DFT results

Zr3Ni4Bi2Sb2 in I-42m by hybrid DFT (HSE06) => calculated VBM–CBM gap 0.84 eV
S2 Si1 in P21/c, neutral vacancy on the Si sublattice (V_Si), Si-rich conditions by r2SCAN+rVV10 => change in net magnetic moment 0.0 Bohr magnetons
Au4 Pd3 Y1 in Immm by DFT (r2SCAN) => total DOS at the Fermi energy calculated with SOC 0.37 per eV per atom
Au5 Sb4 in I4/m by r2SCAN+rVV10 => (ρλ)_max (worst transport axis) 20.9 ×10⁻¹⁶ Ω m²
Ba1 Cu2 Ge1 S4 in P3121 by hybrid DFT (HSE06) => calculated direct band gap 2.37 eV, calculated SOC-corrected band gap 2.36 eV; vs observed: band gap 2.49 eV (UV-vis diffuse reflectance), band gap 2.47 eV (powder)
B2 Y2 Zn1 in Cmmm by DFT (r2SCAN) => Y 4d partial density of states at the Fermi level per eV per Y atom 0.94, Zn 3d partial density of states at the Fermi level per eV per Zn atom 0.015, B 2p partial density of states at the Fermi level per eV per B atom 0.28
Au1 Nb2 Pt1 in P4/mmm by optB88-vdW => cell volume per atom 17.1 Å³/atom
Sr3LaY3Te8 in R-3m by r2SCAN+rVV10 => number of electrons in occupied 5d states per La atom 2.0, number of electrons in occupied 4f states per La atom 0.2, occupied La 4f band center relative to the Fermi level -2.70 eV, number of electrons in occupied 4d states per Y atom 2.0, number of electrons in occupied 5s states per Te atom 1.7, occupied Te 5s band center relative to the Fermi level -12.06 eV
La3 O6 Sc1 in P21/c by hybrid DFT (HSE06) => formation enthalpy -3.51 eV/atom
La3 O7 Rh1 in Cmcm by DFT (r2SCAN) => magnetization 0.15 T
Al1 As1 O6 Ti1 in P321 by DFT (r2SCAN) => G 120 GPa, elastic modulus 307 GPa
zinc-blende CuCl, r²SCAN-relaxed geometry by LC-ωPBE => calculated direct band gap 7.57 eV; vs observed: band gap 3.35 eV (298 K, direct)
Sc3Ni2Zn in P4/mmm by BLYP => cell volume per atom 17.1 Å³/atom
K2Co2PdO6 in C2/m by r2SCAN+U => abs(CQ) for Co 8.70 MHz, highest Co NQR frequency 1.86 MHz
Ag4 Bi1 Pb1 in F-43m by DFT-PBEsol => formation enthalpy 0.02 eV/atom
C3 O1 Sc8 in R-3m by DFT (r2SCAN) => number of electrons in occupied 3d states per Sc atom 1.7, occupied Sc 3d band center relative to the Fermi level -1.94 eV, number of electrons in occupied 2p states per C atom 3.5, occupied C 2p band center relative to the Fermi level -2.61 eV, number of electrons in occupied 2p states per O atom 5.0, occupied O 2p band center relative to the Fermi level -6.28 eV
Al3 Ga1 Ni4 in R3 by DFT (r2SCAN) => imaginary part of the dielectric constant due to interband transitions at 0.5 eV 25, imaginary part of the dielectric constant due to interband transitions at 0.75 eV 56, imaginary part of the dielectric constant due to interband transitions at 1 eV 39, imaginary part of the dielectric constant due to interband transitions at 1.25 eV 33, imaginary part of the dielectric constant due to interband transitions at 1.5 eV 26, imaginary part of the dielectric constant due to interband transitions at 2 eV 15
Ru-terminated RuSi(111) (caesium chloride type)/Au(001) interface by r2SCAN+rVV10 => work of separation 2.76 J/m2, work of adhesion (limited to the metal's work of cohesion) 2.76 J/m2, wetting angle 11 °, separation between the metal and substrate slabs 2.06 Å
Ca2 In1 O6 Rh1 in P21/c by DFT (r2SCAN) => linear pressure coefficient of Eg -7.4 meV/GPa, calculated slope of Eg versus the natural logarithm of volume 1.16 eV, calculated derivative of the smallest direct gap with respect to ln V 1.13 eV, logarithmic volume derivative of the magnetic moment 0.31, hydrostatic bulk modulus 157 GPa
Co1 Pd2 Rh1 in P-6m2, double counting: fixed, bands: r2scan, kelvin: 600 by r2SCAN+DMFT at 600 K with a fixed double counting => share of the density of states projected onto magnetic ions at the poorer gap edge in dynamical mean-field theory (0 if there is no gap or a wide band sets it) 0.00 %
SiAs in Cmc21 by r2SCAN+rVV10 shifted to the HSE06 gap => n∞ 3.13, high-frequency dielectric constant 9.79, refractive index at a wavelength of 589 nm 3.53, static electronic birefringence 0.216, optical birefringence at 589 nm 0.213, absorption threshold for vertical transitions at α = 1 μm⁻¹ 2.27 eV
Fe1 Ir1 Rh1 in P3m1 by DFT (r2SCAN) (remark: metallic, and in good metals electrons carry most of the heat) => B/G 2.26, speed of longitudinal sound waves 5.28 km s⁻¹, sound velocity vT (shear mode) 2.79 km s⁻¹, average speed of sound 3.12 km s⁻¹, ΘD 390 K, minimal lattice thermal conductivity (k_min) 1.1 W/(m·K)
Fm-3m LiF(100) on Pna21 ZnCl2(010) by r2SCAN+rVV10 => work of separation 0.328 J/m2, smallest cross-interface atomic separation 2.04 Å, interface dipole potential step ΔV -1.97 eV
Co3GeSb5 in P2/m by DFT (r2SCAN) => (ρλ)_max (worst transport axis) 452 ×10⁻¹⁶ Ω m², degree of spin polarization of the current 21 %